Calculated properties

When NiPS3 (C2/m) is calculated with r2SCAN+rVV10, the second-order elastic constant C44 is 8.6 GPa, the second-order elastic constant C55 is 9.3 GPa, the second-order elastic constant C66 is 58.2 GPa, the second-order elastic constant C15 is 1.6 GPa, the second-order elastic constant C25 is -1.5 GPa and the second-order elastic constant C35 is 0.3 GPa.

When Rb4Ge(P2S6)2 (C2/c) is calculated with r2SCAN+rVV10, the mean atoms-in-molecules (AIM) basin volume for Rb is 28.0 Å3, the mean atoms-in-molecules (AIM) basin volume for Ge is 12.6 Å3, the mean atoms-in-molecules (AIM) basin volume for P is 10.8 Å3 and the mean atoms-in-molecules (AIM) basin volume for S is 32.9 Å3.

When MnRaO3 (P6_3/mmc) is calculated with r2SCAN+U, the E_above_hull is 0.0 meV/atom, the calculated density is 7.54 g/cm^3 and the ΔE_f with SOC is -2.485 eV per atom.

When C10H14LiN5O3 (P-1) is calculated with r2SCAN+rVV10, the average volume per atom is 10 Å3/atom.

We ran r2SCAN on SnTaTi (I4/mmm) and found that its EFG V_zz (Ti) is -4.02 ×10²¹ V/m², its Ti quadrupolar asymmetry parameter η_Q is 0.00, its Ti quadrupolar coupling magnitude is 24.0 MHz, its highest zero-field quadrupole resonance frequency of the Ti nuclei is 5.15 MHz, its EFG V_zz (Ta) is -16.3 ×10²¹ V/m² and its Ta quadrupolar asymmetry parameter η_Q is 0.34.

When Sr2Rh3Ir (R-3m) is calculated with r2SCAN, the Rh-projected spin moment magnitude from a calculation with spin-orbit coupling is 0.12 μ_B, the Ir-projected spin moment magnitude from a calculation with spin-orbit coupling is 0.24 μ_B and the total spin mag. moment incl. SO coupling is 0.56 μB per formula unit.

When Al2SiO5 (P-1) is measured, the volume is 9.19 Å³/atom (diffraction). When Al2SiO5 (Pmmn) is calculated with r2SCAN, at 300 K with vibrations, the mean atomic volume at T = 300 K (r²SCAN, lattice vibrations included) is 9.36 Å3/atom.

We ran PBE on VAgK2S4 (Fddd) and found that its formation energy is -1.0 eV per atom.

We ran r2SCAN+rVV10 on R-3m Ba3V2O8(0001) on R-3m Ba3P2O8(0001) and found that its work of separation is 1.31 J/m2, its minimum distance across the interface d_min is 2.82 Å and its interface dipole barrier is -0.0150 eV.

When C28H24Cu2N6O12 (P-1) is calculated with r2SCAN+rVV10, the spacing between the uppermost valence band and the next one of like spin is 0.06 eV.

When Sc2O2Se (P-3m1) is calculated with AM05 (remark: without LO-TO splitting), the highest Γ-point phonon frequency is 492 cm⁻¹.

We ran r2SCAN on Ta8N (P4_2/mnm) and found that its CIELAB lightness L* is 77, its CIELAB a* is 0.00, its b* value is 4 and its CIE 1976 a,b chroma is 4.

When CuLaBaSe3 (Pnma) is calculated with r2SCAN+rVV10, the average Bader charge of Ba is 1.45 e, the average Bader charge of La is 1.82 e, the average Bader charge of Cu is 0.30 e and the average Bader charge of Se is -1.19 e.

We ran r2SCAN on Y3GeOS (P21/m) and found that its average volume per atom is 23 Å3/atom.

When melt-quenched amorphous 55Ta2O5-26.4ZrO2-18.6HfO2 (mol%) is calculated with r2SCAN with HSE06's shift (remark: a learned potential made the glass), the calculated Tauc optical gap is 4.749 eV and the real part of the refractive index at 633 nm is 2.132.

We ran r2SCAN on Al3NbHf4 (P4/mmm) and found that its hafnium 5d density of states at the Fermi energy per eV per hafnium atom is 0.38, its niobium 4d density of states at the Fermi energy per eV per niobium atom is 0.19 and its aluminum 3p density of states at the Fermi energy per eV per aluminum atom is 0.098.

We ran PBEsol on AlAuNb (Cmcm) and found that its average volume per atom is 16 Å3/atom.

We ran r2SCAN on CrB-type GaLa and found that its total magnetic moment per atom is 0.0 μ_B/atom.

Experiment gives NbYO4 (C2/c) a band gap of 4.55 eV (monoclinic fergusonite, powder, UV-vis diffuse reflectance) and a band gap of 4.4 eV (transmittance). When fergusonite NbYO4 (C2/c) is calculated with HSE06, the calculated smallest valence-to-conduction band separation at the same k-point is 5.38 eV and the calculated E_gap with SO coupling is 5.24 eV.

We ran r2SCAN on ordered Hf0.25Ti0.75Zn2 (P3m1) and found that its maximum ρλ over the transport axes is 20.1 ×10⁻¹⁶ Ω m² and its current spin polarisation P is -4 %.

When GaIn2As3 (I-4m2) (gap: G0W0, wavelength: 193, period: 100, width: 30, height: 150) is calculated with r2SCAN+rVV10 with the gap of G0W0 from r2SCAN, with independent particles, the index of refraction of the film at 193 nm is 1.51 and the k_film(193 nm) is 2.65.

We ran r2SCAN with HSE06 band edges on V_{Sm} in K3SmP2O8 (P2_1/m) (remark: further charges may be stable; By its imaginary polar vibration the perfect crystal would distort at 0 K, and these numbers are for the undistorted form) and found that its 0–0 transition energy for electron capture starting from charge state -2 is 4.26 eV, its relaxation energy for electron capture in charge state -2 is 1.50 eV, its average phonon energy for electron capture in charge state -2 is 76 meV, its lower-bound Huang-Rhys factor for capture of an electron by the defect with charge -2 is 19.8, its classical barrier height E_b for radiationless electron capture at defect charge -2 is 1.26 eV and its PL peak position for radiative electron capture by the -2 charge state is 2.75 eV.

When CoFeLa2Si2 (P-4m2) is calculated with r2SCAN, the reflection dip wavelength λ_dip is 540 nm and the reflectivity at the dip is 38 %.

We ran r2SCAN+D4 on TeSe4 (Cc) and found that its energy barrier for interlayer sliding is 3.26 meV/Å² and its interlayer sliding barrier (at the harder gap if there are two) is 3.26 meV/Å².

We ran r2SCAN on Fe3Si (Immm) and found that its CIELAB lightness L* is 79, its CIELAB a* is 0.00, its b* value is 4 and its CIE 1976 a,b chroma is 4.

When the (31-42) Sc7NiBr12 surface (R-3) (outermost layer Sc, subsurface NiSc5Br12) is calculated with r2SCAN+rVV10, the offset of occupied surface levels above the VB edge is 0.14 eV and the mean of the two principal surface stresses (tension positive) is 0.5 N/m.

We ran HSE06 on stillwellite-type NdSiBO5 (P3_1) (remark: 4f levels left out) and found that its calculated energy band gap is 7.2 eV.

We ran r2SCAN on Al3Au4Zr (R-3m) and found that its bandwidth of hyperbolic dispersion is 0.00 eV and its absorptive part ε_2 of the interband dielectric function averaged from 800 to 2500 nm is 46.

We ran r2SCAN+rVV10 shifted to the HSE06 gap on NaTe3 (P-3c1) and found that its calculated onset–gap separation (E_onset − E_gap) is 0.04 eV, its E_onset (direct absorption, α = 10/μm) is 1.05 eV, its α_dir(589 nm) is 79 per μm and its ideal solar cell efficiency η (thickness L = 0.5 μm, direct absorption) is 29.7 %.

When the (1 0 0) Hg2SnCs2Te4 surface (C2/m) (slab thickness = 8.1 Å) is calculated with r2SCAN+rVV10, the calculated minimum direct band gap is 1.702 eV.

We ran r2SCANh on Si16BC14N (Pmm2) and found that its formation energy is -0.3 eV per atom.

When Ga2Co3Mn (Cmmm) is calculated with r2SCAN, the formation energy is -0.2 eV per atom.